When rhombohedral Ba6RhPt2Ag (R3, #146) is calculated with r2SCAN, the shear modulus μ is 9.5 GPa, the Young's modulus of elasticity is 25.1 GPa, the Poisson's ratio ν is 0.32, the calculated density is 5.92 g/cc, the incompressibility K is 23.3 GPa and the elastic anisotropy index Aᵁ is 0.34. When free carriers (electrons) in hexagonal WAl5 (P6322, #182) is calculated with r2SCAN with spin–orbit coupling (remark: The undoped crystal's own electrons and holes change the coefficient by 10 μV/K or more up to 10²¹ per cm³ at 300 K, up to 10²¹ at 600 K and up to 10²¹ at 900 K, and the second set's often at heavier doping and lower temperature too. Those values hang on the overlap, and on giving electrons and holes the same relaxation time. HSE06 gives these bands no gap), the peak τ-scaled power factor σS²/τ at 600 K is 0.28 ×10¹⁰ W/(m K² s) and the peak τ-scaled power factor σS²/τ at 900 K is 0.74 ×10¹⁰ W/(m K² s). When orthorhombic ScZrCu6 (Pmm2, #25) is calculated with r2SCAN, the mean Bader charge on scandium atoms is 1.57 e, the mean Bader charge on zirconium atoms is 1.56 e and the mean Bader charge on copper atoms is -0.52 e. When tetragonal BaSrOTe (P4/nmm, #129) is calculated with HSE06, the theoretical band gap Eg is 2.5 eV. When tetragonal HfNbMn2 (P4/mmm, #123) is calculated with r2SCAN, the mean local plus induced spin moment per Mn atom is 3.07 μ_B. We ran r2SCAN+D3(BJ) on gamma-InSe (R3m, #160) and found that its volume is 30 A^3/atom. We ran SevenNet-l3i5+D3(BJ) (machine-learned potential) on monoclinic K3RbPd2O4 (Cm, #8) and found that its enthalpy of formation is -1.1 eV atom⁻¹. We ran r2SCAN with spin–orbit coupling on holes in strontianite (SrCO3) (Pnma) and found that its peak τ-scaled power factor σS²/τ at room temperature is 18 ×10¹⁰ W/(m K² s), its peak τ-scaled power factor σS²/τ at 600 K is 30 ×10¹⁰ W/(m K² s) and its peak τ-scaled power factor σS²/τ at 900 K is 36 ×10¹⁰ W/(m K² s). We ran AM05 on monoclinic Na2N2F (C2/m, #12) and found that its density of states within about 0.2 eV of the Fermi energy is 0.370 states/eV per atom. We ran PBEsol+DMFT on orthorhombic FePdNi (Amm2, #38) and found that its largest lasting magnetic moment of any d shell in the paramagnetic regime is 2.661 μ_B and its maximum short-time (τ = 0) d-shell moment is 2.839 μ_B. We ran r2SCAN+rVV10 on CsPbCl3(100) (Pm-3m) on Cu2ZnSnS4(100) (I-4) and found that its minimum interfacial distance is 2.22 Å. We ran r2SCAN+rVV10 on F-43m BeTe(100) on F-43m ZnTe(110) and found that its ideal work of separation is 0.300 J/m², its minimum interfacial distance is 2.37 Å and its interface dipole is 1.02 eV. We ran ωB97X on monoclinic Ba5AsP7 (Cm, #8) (on the lattice of Ca5AsP7) and found that its theoretical Eg (direct) is 5.217 eV. When Ca3TiNb3N8 (R-3m) is calculated with r2SCAN, the absorption cross section per particle volume (C_abs/V) for a small sphere immersed in water, 400 to 700 nm is 8.5 μm²/μm³ and the absorption cross section per particle volume (C_abs/V) for a small sphere immersed in water, 700 to 1350 nm is 5.6 μm²/μm³. When Au2InSb (Amm2) is calculated with r2SCAN, the width of the hyperbolic frequency range is 0.00 eV and the interband ε2 averaged over 800–2500 nm is 59. When tetragonal YZrIr2Al (I-4m2, #119) (-2.4% uniaxial strain along [001]) is calculated with r2SCAN, the lattice parameter a is 4.173 Å, the unit cell dimension c is 11.38 Å, the calculated density is 9.919 g/cc, the average nearest-neighbor distance ⟨dNN⟩ is 2.701 Å, the minimum first-shell distance around Al is 2.616 Å and the longest Al bond length in the first coordination shell is 2.951 Å. When rhombohedral Sr2MnPdO6 (R-3, #148) is calculated with r2SCAN+U, the E above hull is 64 meV/atom and the calculated density is 6.14 g/cc. When trigonal PdIrTeO6 (P-31c, #163) is calculated with r2SCAN, the Pd spin moment magnitude (with SOC) is 1.14 μ_B. We ran r2SCAN+rVV10 on orthorhombic Ca6SbSe4 (Cmcm, #63) and found that its Sb-site Vzz is -13.9 ×10²¹ V/m², its EFG asymmetry (Sb) is 0.77, its absolute value of the nuclear quadrupole coupling constant of antimony is 182 MHz and its highest pure quadrupole resonance frequency of antimony is 50.1 MHz. When rhombohedral ZnPdO3 (R-3, #148) is calculated with r2SCAN with spin–orbit coupling, the valence-band spin splitting is 0.00 meV, the α (VB spin splitting) is 0.00 eV Å, the spin-orbit-induced spin splitting in the conduction band is 0.00 meV and the coefficient α of the linear-in-k spin splitting in the conduction band is 0.00 eV Å. We ran r2SCAN on tetragonal Rh3Zn2 (P4/mmm, #123) and found that its absorption cross section per particle volume (C_abs/V) for a small sphere immersed in water, 400 to 700 nm is 16 μm²/μm³ and its absorption cross section per particle volume (C_abs/V) for a small sphere immersed in water, 700 to 1350 nm is 3.4 μm²/μm³. When rhombohedral LaCo3Si7 (R-3c, #167) is calculated with r2SCAN, the volume is 14 A^3/atom. When K2TlCaBr5 (Cmc21) is calculated with r2SCAN+rVV10, the E above hull is 65 meV/atom, the cohesive energy Ec is 3.35 eV atom⁻¹, the calculated density is 3.76 g/cc and the DFT+SOC formation energy is -1.792 eV atom⁻¹. Experimentally, CsDyZnTe3 (Cmcm) has a = 4.384, b = 16.709, c = 11.619 Å (153 K, diffraction, on the paper's own axes). When orthorhombic CsDyZnTe3 (Cmcm, #63) is calculated with optB88-vdW, the lattice parameter a is 4.411 Å, the length of lattice vector b is 16.747 Å and the unit cell dimension c is 11.666 Å. When tetragonal RbNaLi2S2 (P4mm, #99) is calculated with PBEsol, the effective mass of electrons is 0.34 mₑ. Measurements on InGaP2 (alloy, F-43m) at ambient pressure find a highest zone-centre phonon of 372 cm⁻¹ (infrared transmission). When orthorhombic InGaP2 (Cmmm, #65) (at 1.5 GPa) is calculated with r2SCAN (remark: without LO-TO splitting), the highest optical phonon frequency at Γ is 389 1/cm. We ran r2SCAN+rVV10 on monoclinic Nd4S3Br6 (C2/c, #15) (at 300 K) and found that its lattice thermal conductivity κL is 0.62 W/m·K, its kL (no isotope scattering) is 0.62 W/m·K, its lattice thermal conductivity at a grain size of 100 nm is 0.59 W/m·K, its phonon thermal diffusivity is 0.43 mm²/s, its volumetric heat capacity at constant volume is 1.43 MJ/(m³ K) and its heat-capacity-weighted anharmonic linewidth-to-frequency ratio in percent is 4.6. We ran r2SCAN+U on trigonal DyCrTeO6 (P-31c, #163) and found that its mean force-constant self-term for Dy is 184 N/m, its mean force-constant self-term for Cr is 402 N/m, its mean force-constant self-term for Te is 754 N/m and its mean force-constant self-term for O is 239 N/m. When triclinic C9H6N6 (P-1, #2) is calculated with r2SCAN+rVV10, the elastic constant C11 is 16.3 GPa, the elastic constant C12 is 10.8 GPa, the elastic constant C13 is 5.6 GPa, the elastic constant C22 is 24.8 GPa, the elastic constant C23 is 6.0 GPa and the elastic constant C33 is 38.0 GPa. We ran r2SCAN on monoclinic K3NaMg2Pb2 (Pm, #6) and found that its g(EF) is 0.011 per eV per atom. We ran r2SCAN+rVV10 shifted to the HSE06 gap on trigonal TlInPaBr6 (P-31c, #163) and found that its direct absorption onset at α = 1 μm⁻¹ is 4.56 eV, its theoretical absorption threshold measured from the band-gap energy is 1.25 eV, its direct absorption onset at α = 10 μm⁻¹ is 5.09 eV, its linear absorption coefficient (direct transitions, 589 nm) is 0.00 per μm and its theoretical maximum power conversion efficiency of a 0.5 μm thick solar cell from direct absorption is 0.2 %. We ran HSE06 on rhombohedral Na4TbY3Te8 (R-3m, #166) (remark: 4f levels left out) and found that its theoretical fundamental gap including spin–orbit effects is 1.51 eV.